When MgBe2Se3 (space group Cc) is calculated with r2SCAN, the Mg RMS displacement per axis at 298 K is 0.106 Å, the Be RMS displacement per axis at 298 K is 0.101 Å and the Se RMS displacement per axis at 298 K is 0.088 Å. We ran BLYP+D3 on kesterite Cu2ZnSnSe4 (space group I-4) and found that its formation energy per atom is -0.41 eV/atom. When Cu2ZnSnSe4 (I-4) is measured, the formation enthalpy is -392 kJ/mol (calorimetry of direct synthesis from the elements). When α-FeO(OH) is calculated with r2SCAN+U and HSE06, the highest polar LO phonon frequency is 3421 cm^-1. We ran r2SCAN on La2Pt4In5 (space group Fmmm) and found that its electron occupation of the 5s subshell per indium atom is 1.0, its normalized first moment of the occupied In 5s projected density of states about EF is -6.32 eV, its electron occupation of the 5p subshell per indium atom is 2.2 and its normalized first moment of the occupied In 5p projected density of states about EF is -3.34 eV. When KCr3F9 (space group Amm2) is calculated with r2SCAN+U, the Cr–F nearest-neighbor distance is 1.93 Å and the K–F nearest-neighbor distance is 2.77 Å. When SiO2 (space group C2/c) is calculated with r2SCAN, the electron DOS mass mde is 0.57 m_0, the Nc at 300 K is 1.1e+19 cm^-3, the energy difference between the first and second conduction bands is 0.32 eV, the hole effective mass mp* is 3.0 m_0, the m*_DOS,h is 3.8 m_0 and the VB effective density of states at 300 K is 1.9e+20 cm^-3. When K2TiTe2Se (space group P-1) is calculated with r2SCAN+rVV10, the E_hull is 25 meV per atom, the atomization energy per atom is 3.60 eV/atom, the ρ is 3.56 g/cm³ and the SOC-corrected formation energy is -1.187 eV/atom. When In6Ga2Bi (space group C2/m) is calculated with r2SCAN, the Bader volume averaged over In sites is 26.2 Å3, the Bader volume averaged over Ga sites is 21.6 Å3 and the Bader volume averaged over Bi sites is 32.6 Å3. When SrRuOsP2 (space group I-4m2) is calculated with HSE06, the calculated bandgap energy is 0.00 eV. When V2Mn2FeAl (space group Cmcm) is calculated with r2SCAN (remark: doubtful), the total magnetic moment per atom is 0.46 Bohr magnetons per atom. When amorphous GaGeSiSe (atomic ratio Ga:Ge:Si:Se = 9:6:18:67) is calculated with r2SCAN with HSE06's shift (remark: a learned potential made the glass), the real part of the refractive index at 1550 nm is 2.260. We ran r2SCAN on fcc Cs and found that its electron count per formula unit in the interstitial region is 0.02. When CaRu2SiP (space group I4mm) is calculated with r2SCAN, the Ru–P nearest-neighbor distance is 2.32 Å, the Ru–Si nearest-neighbor distance is 2.36 Å and the Ca–Ru nearest-neighbor distance is 3.15 Å. We ran r2SCAN on the (100) facet of Pb2In3Br7 (space group Cmc2_1) (remark: perhaps lowered by a distortion) and found that its surface energy per unit area is 0.15 J/m^2. We ran HSE06 + spin-orbit coupling on free holes in elpasolite Rb2KGaF6 (space group Fm-3m) (remark: The holes are so heavy that they may hop rather than move in bands, which the calculation assumes) and found that its Seebeck coefficient (1e+18 cm⁻³ doping, 600 K) is 903 μV/K, its Seebeck coefficient (1e+19 cm⁻³ doping, 600 K) is 705 μV/K, its Seebeck coefficient (1e+20 cm⁻³ doping, 600 K) is 507 μV/K and its Seebeck coefficient (1e+21 cm⁻³ doping, 600 K) is 308 μV/K. We ran PBEsol on La5Rh2Au (space group Fmmm) and found that its DOS within ~0.4 eV of EF is 1.088 states/eV per atom.